Calculated properties

CuAsSe3 (P-31m) was studied in r²SCAN, where its max. atomic moment equals 0.24 μB, its saturation magnetization equals 0.00 T, its absolute DOS spin polarization at E_F equals 0.0 % and its energy gain of the FM state over the most stable alternative spin configuration equals -4.4 meV per magnetic atom.

Within r²SCAN, U2Sc (P6/mmm) is found to have a max. atomic moment of 1.28 μB, a saturation magnetization of 0.00 T, an absolute DOS spin polarization at E_F of 0.0 % and an energy gain of the FM state over the most stable alternative spin configuration of -38 meV per magnetic atom.

SrCuTeO4 (Cc) was studied in r²SCAN+rVV10, where its max. atomic moment equals 0.59 μB, its saturation magnetization equals 0.00 T and its energy gain of the FM state over the most stable alternative spin configuration equals -24.7 meV per magnetic atom.

monoclinic FeNbO4 (P2/c) was studied in r²SCAN+rVV10, where its max. atomic moment equals 3.82 μB, its saturation magnetization equals 0.00 T and its energy gain of the FM state over the most stable alternative spin configuration equals -62 meV per magnetic atom.

Within r²SCAN+U, alpha-LiVO(PO4) is found to have a max. atomic moment of 0.74 μB, a saturation magnetization of 0.00 T and an energy gain of the FM state over the most stable alternative spin configuration of -1 meV per magnetic atom.

Within r²SCAN, NaCrSe2 (R-3m) (remark: the magnetic order is undecided) is found to have a max. atomic moment of 2.97 μB, a saturation magnetization of 0.42 T and an energy gain of the FM state over the most stable alternative spin configuration of 0.0 meV per magnetic atom. When it is measured, the ordered moment is 2.36 μB (for Cr, powder neutron diffraction) and the saturation moment per atom is 0.75 μB (single crystal, in a saturating field, 2 K, SQUID magnetometry).

MnGa2 (P4/mmm) was studied in GGA-PBE, where its max. atomic moment equals 2.27 μB, its saturation magnetization equals 0.00 T, its absolute DOS spin polarization at E_F equals 0.0 % and its energy gain of the FM state over the most stable alternative spin configuration equals -25 meV per magnetic atom.

Tl3NiO6 (Cmc21) was studied in r²SCAN+U, where its max. atomic moment equals 1.85 μB, its saturation magnetization equals 0.00 T, its absolute DOS spin polarization at E_F equals 0.0 % and its energy gain of the FM state over the most stable alternative spin configuration equals -9 meV per magnetic atom.

ferberite (FeWO4) was studied in r²SCAN+U, where its max. atomic moment equals 3.45 μB, its saturation magnetization equals 0.00 T and its energy gain of the FM state over the most stable alternative spin configuration equals -5.4 meV per magnetic atom. Experiment gives it an ordered moment of 4.75 μB (for Fe, at 30 K, by neutron diffraction, on a powder).

Within r²SCAN+U, RbMgVCl6 (P312) is found to have a max. atomic moment of 1.76 μB, a saturation magnetization of 0.09 T and an energy gain of the FM state over the most stable alternative spin configuration of 0.0 meV per magnetic atom.

Ag3Zr2F14 (C2/m) was studied in GGA-PBE, where its max. atomic moment equals 0.55 μB, its saturation magnetization equals 0.00 T and its energy gain of the FM state over the most stable alternative spin configuration equals -15 meV per magnetic atom.

Within r²SCAN+rVV10, beta-pyrochlore RbOs2O6 is found to have a max. atomic moment of 0.65 μB, a saturation magnetization of 0.00 T, an absolute DOS spin polarization at E_F of 0.0 % and an energy gain of the FM state over the most stable alternative spin configuration of -54 meV per magnetic atom.

Within r²SCAN, Ca3Cu2O4Cl2 (I4/mmm) is found to have a max. atomic moment of 0.49 μB, a saturation magnetization of 0.00 T and an energy gain of the FM state over the most stable alternative spin configuration of -63 meV per magnetic atom.

ScCoIn2 (Cmcm) was studied in r²SCAN, where its max. atomic moment equals 1.29 μB, its saturation magnetization equals 0.00 T, its absolute DOS spin polarization at E_F equals 0.0 % and its energy gain of the FM state over the most stable alternative spin configuration equals -27 meV per magnetic atom.

Within r²SCAN, Na2CrMoS4 (P3m1) is found to have a max. atomic moment of 2.75 μB.

K3Fe2Cl9 (P-3m1) was studied in r²SCAN+U+rVV10, where its max. atomic moment equals 3.96 μB, its saturation magnetization equals 0.00 T and its energy gain of the FM state over the most stable alternative spin configuration equals -84 meV per magnetic atom.